Computed values

- Ba<sub>2</sub>ScO<sub>4</sub> [#139]: DFT-r2SCAN bulk modulus B<sub>0</sub> 96 GPa
- Ni<sub>2</sub>RhPtSi<sub>2</sub> [#99]: DFT-r2SCAN bulk modulus B<sub>0</sub> 236 GPa
- CaCuNiO4 [Pnma]: DFT-r2SCAN bulk modulus B<sub>0</sub> 181 GPa
- pyroxene-type BiGaO<sub>3</sub>: DFT-r2SCAN bulk modulus B<sub>0</sub> 94 GPa
- La<sub>6</sub>IrO<sub>12</sub> [#148]: r2SCAN+rVV10 bulk modulus B<sub>0</sub> 134 GPa
- Ba<sub>2</sub>MnTiO<sub>5</sub> [#46]: r2SCAN+U bulk modulus B<sub>0</sub> 87 GPa
- KCoCrSe3 [P21/m]: DFT-r2SCAN bulk modulus B<sub>0</sub> 30 GPa
- C15 MgZn<sub>2</sub>: DFT-r2SCAN bulk modulus B<sub>0</sub> 74 GPa [experiment: MgZn2 (P63/mmc): bulk modulus 60.2 GPa (single crystal, Hill average of measured single-crystal elastic constants)]
- Zn<sub>6</sub>In<sub>2</sub>N [#225]: PET-OMat-S (machine-learned potential) bulk modulus B<sub>0</sub> 60 GPa
- Sr<sub>3</sub>Zr<sub>2</sub>NbN<sub>6</sub> [#12]: r2SCAN+rVV10 bulk modulus B<sub>0</sub> 175 GPa
- Sr<sub>5</sub>Si<sub>4</sub> [#12]: DFT-r2SCAN bulk modulus B<sub>0</sub> 38 GPa
- Ba<sub>2</sub>MgS<sub>3</sub> [#62]: r2SCAN+rVV10 bulk modulus B<sub>0</sub> 48 GPa